DFT results

| Formula | Symmetry | Case | measured | Theory | Result |
|---|---|---|---|---|---|
| Cu<sub>3</sub>Se<sub>2</sub> | P4mm | - | - | PBE | theoretical band gap 0.00 eV |
| ReAlSi(001) slab | P4/nmm | - | - | learned potential, on a structure that it relaxed and DFT didn't | adsorption energy of C by a learned potential, on a structure that it relaxed and DFT didn't 1.69 eV; adsorption energy of O by a learned potential, on a structure that it relaxed and DFT didn't -1.60 eV; adsorption energy of C less that of O by a learned potential, on a structure that it relaxed and DFT didn't 3.29 eV |
| Hf<sub>2</sub>SnS<sub>6</sub> | P-3m1 | nonmagnetic calculation | - | PBE | density 4.60 g/cm³; cohesive energy 4.99 eV/atom |
| LaBeSi | P6<sub>3</sub>/mmc | - | - | r2SCAN | density 4.75 g/cm³; energy above competing phases -16 meV/atom; cohesive energy 4.74 eV/atom; states at Fermi level 0.48 per eV per atom |
| WSTe | - | sheet, two layers, turned 180°, S over W | - | PBE+D3(BJ) | binding energy of the two layers 0.600 J/m² |
| Mn<sub>7</sub>Co<sub>3</sub>Ga<sub>2</sub>C<sub>2</sub> | I4/mmm | - | - | r2SCAN | density 7.16 g/cm³; cohesive energy 4.26 eV/atom; states at Fermi level 0.431 per eV per atom |
| RbMnAlF6 | Imma | - | - | r2SCAN+U | largest atomic moment 4.23 μB; magnetisation 0.00 T; lead of parallel spins over the best other order -6 meV per magnetic atom |
| KIn2S3 | P-3m1 | - | - | r2SCAN+rVV10, from the optical spectrum | plasma energy of the free electrons 3.43 eV |
| Li<sub>4</sub>Pb | R-3m | - | - | r2SCAN | density 4.18 g/cm³; cohesive energy 2.17 eV/atom; states at Fermi level 0.20 per eV per atom |
| Ca<sub>2</sub>ZnH<sub>2</sub> | I4/mmm | - | - | r2SCAN+rVV10 | volume 17.7 Å³/atom |
| Ba<sub>9</sub>HfSn<sub>8</sub>O<sub>27</sub> | R-3 | - | - | r2SCAN | energy of formation -2.60 eV/atom |
| L12 YIn<sub>3</sub> | - | - | - | PBEsol | bulk modulus 63 GPa |
| HgPdS2 | P21/c | - | - | HSE06 with spin-orbit coupling | theoretical band gap 1.48 eV |
| ordered Ga<sub>0.5</sub>Al<sub>0.5</sub>P(11-20) slab | R3m | 7.7 Å thick layer | - | HSE06@PBE | surface electron affinity 4.02 eV |
| RbYS<sub>2</sub> | R-3m | - | volume = 26.95 Å³/atom (302 K, diffraction) | HSE06 | volume 27.4 Å³/atom |
| HfCo<sub>2</sub>Be | Fm-3m | - | - | r2SCAN | density 10.48 g/cm³; cohesive energy 5.09 eV/atom; states at Fermi level 0.12 per eV per atom |